According to HSE03, RbKMg2F6 (rubidium potassium magnesium fluoride) in Fm-3m has a calculated energy band gap of 9.27 eV.

According to HSE06, Nb2I6Cl in P-1 has a calculated energy band gap of 0.59 eV.

According to HSE06, Ga2Sb2Te5 in P-3m1 has a calculated energy band gap of 0.55 eV.

At the PBE level, cubic BN (+3% biaxial strain in the (001) plane) shows a calculated energy band gap of 3.70 eV. Experiment gives unstrained BN (cubic, F-43m) a band gap of 6.36 eV.

At the GW (G0W0@PBE) level, B1 SrS (+1.5% biaxial strain in the (111) plane) shows a calculated energy band gap of 3.94 eV. When unstrained SrS (face-centred cubic, Fm-3m) is measured, the band gap is 4.3 eV.

According to PBEsol, rocksalt SnTe in Fm-3m (on the lattice of PbTe) (remark: doubtful: the gap is so narrow that the bands may be crossed or inverted) has a calculated energy band gap of 0.04 eV. In the lab, unstrained SnTe (Fm-3m) shows a band gap of 0.2 eV.

According to HSE06, RbGeH3 in P2_1/m has a calculated energy band gap of 3.17 eV.

According to HSE06, Tl2MgSnS4 (thallium magnesium tin sulfide) in I-42m has a calculated energy band gap of 1.36 eV.

At the HSE06 level, NaTlSb2S4 in C2 shows a calculated energy band gap of 1.04 eV.

At the evGW0 level, K2PtSe2 in Immm shows a calculated energy band gap of 2.37 eV.

At the HSE06 level, ZnBe4S5 (zinc beryllium sulfide) in Imm2 shows a calculated energy band gap of 3.84 eV.

At the HSE06 level, K2ZnSiO4 in I-4 shows a calculated energy band gap of 5.46 eV.

According to PBE, LaAl2Sb2 (lanthanum aluminum antimonide) in P-3m1 has a calculated energy band gap of 0.00 eV.

According to HSE06, InC2N3 in Pm has a calculated energy band gap of 2.31 eV.

According to HSE06, Be2SiS4 in I-4 has a calculated energy band gap of 3.54 eV.

According to r2SCANh, NaLi2Sb in Fm-3m has a calculated energy band gap of 1.57 eV.

At the GW (G0W0@PBEsol) level, LiF in Fm-3m (at 6 GPa) shows a calculated energy band gap of 14.22 eV. When LiF (NaCl structure, Fm-3m) at ambient pressure is measured, the band gap is 13.6 eV.

At the HSE06 level, CsSbB2O6 in Cc shows a calculated energy band gap of 4.79 eV.

At the HSE06 level, PmTaO4 in C2/c (remark: 4f levels left out) shows a calculated energy band gap of 5.70 eV.

At the LAK level, zincblende AlP in F-43m (+1% uniaxial strain along [111]) shows a calculated energy band gap of 2.38 eV. Measurements on unstrained AlP (F-43m) find a band gap of 2.45 eV (300 K).

At the GW (G0W0@PBE) level, zincblende ZnSe (at 1 GPa) shows a calculated energy band gap of 2.46 eV. Measurements on ZnSe (F-43m) at ambient pressure find a band gap of 2.8 eV (0 K).

At the HSE06 level, BiInSe3 (bismuth indium selenide) in R3m shows a calculated energy band gap of 1.22 eV. As measured, BiInSe3 (alloy, R-3m) has a band gap of 0.85 eV (film, optical).

According to HSE06+D3, ScAlSb2O6 in R3 has a calculated energy band gap of 3.85 eV.

According to DD-r2SCANH, Li2BeCl4 in I-42m has a calculated energy band gap of 9.87 eV.